Reported measurements

Cs2P3Se6 (P21/c, Z = 4, 100 K, diffraction) was studied experimentally, and its unit cell volume equals 1386 Å³.
Y4CoB13 (P4/mnc, Z = 2, diffraction) was studied experimentally, and its unit cell volume equals 401.8 Å³.